Computed values

Formula & Symmetry & System & Functional & Remark & Result & measured \\
\hline
B19 PtTi & Pmma, No. 51 & biaxial ε∥ = +2%, (001) plane & SCAN+rVV10 & - & mean atomic volume 15.3 A^3/atom & unstrained PtTi (Pm-3m): volume = 16.26 Å³/atom (diffraction) \\
C10H16F6N10O2Si & P-1 & - & r2SCAN+rVV10 & - & calculated energy band gap 3.75 eV & - \\
GaSnO(BO3) & Pnma & - & r²SCAN & - & bulk elastic modulus 89 GPa & - \\
Ce0.5La0.5Fe2P2 & I4/mmm, No. 139 & random solid solution & r²SCAN & - & mean atomic volume 16.6 A^3/atom & - \\
HfAg2Cl6 & R-3, No. 148 & - & r²SCAN & - & formation energy -1.47 eV per atom & - \\
ZrHf2C2 & R-3m, No. 166 & - & PBEsol+SOC & - & electron–phonon coupling constant λ 0.21; percentage of the electron-phonon coupling constant λ from the three lowest branches 39 %; superconducting transition temperature 0.00 K; superconducting Tc from anisotropic theory 0.00 K; Sommerfeld constant γ including the electron-phonon factor (1 + λ) 5.4 mJ/(K² mol of formula units); total DOS at the Fermi level (both spins) 0.38 per eV per atom & - \\
layered perovskite RuSr2O4 & I4/mmm, No. 139 & - & HSEsol & - & calculated smallest direct band-gap energy Eg,dir 1.58 eV & - \\
ScMnCsS3 & Cmcm, No. 63 & - & r2SCAN+rVV10 & - & effective electron mass in the c direction 0.74 m₀; a-axis electron effective mass 1.5 m₀ & - \\
alpha-Li2O & - & - & GGA-PBEsol & - & lowest Γ-point phonon frequency excluding acoustic modes (imaginary reported as negative) 450.5 1/cm & - \\
AlMg2CuS4 & I-4, No. 82 & - & GGA-PBEsol & - & formation energy -1.12 eV per atom & - \\
AgMgAsO4 & I-4 & Ag vacancy & r2SCAN with HSE06 band edges & further charges may be stable & no-phonon line energy for electron trapping by the defect in charge state 0 1.77 eV; relaxation energy E_rel (electron capture, initial charge 0) 1.25 eV; mean energy of the phonons coupled to electron capture by a center of charge 0 52 meV; classical activation energy for non-radiative electron capture by a centre of charge 0 0.05 eV & - \\
InLa3B & Pm-3m, No. 221 & - & r²SCAN & - & 5p orbital population per In atom (occupied states) 2.3; occupied In 5p band center relative to the Fermi level -0.65 eV; 2p orbital population per B atom (occupied states) 2.2; occupied B 2p band center relative to the Fermi level -1.15 eV & - \\
AuRhTi2 & I4/mmm, No. 139 & - & r²SCAN & - & formation energy -0.58 eV per atom & - \\
InRuNi2B & P4/mmm, No. 123 & - & r²SCAN & - & 3d orbital population per Ni atom (occupied states) 8.8; occupied Ni 3d band center relative to the Fermi level -1.87 eV; 4d orbital population per Ru atom (occupied states) 7.4; occupied Ru 4d band center relative to the Fermi level -2.64 eV; 5s orbital population per In atom (occupied states) 1.1; occupied In 5s band center relative to the Fermi level -6.49 eV & - \\
an amorphous solid of 67.5% SiO2, 32.5% Na2O by moles & - & - & r2SCAN+rVV10 & a learned potential made the glass & density d 2.33 g/cm³ & - \\
ScY2P2 & P4/mbm, No. 127 & - & r²SCAN & - & 4d orbital population per Y atom (occupied states) 2.2; 3d orbital population per Sc atom (occupied states) 1.8; occupied Sc 3d band center relative to the Fermi level -1.87 eV; 3p orbital population per P atom (occupied states) 3.9; occupied P 3p band center relative to the Fermi level -3.54 eV & - \\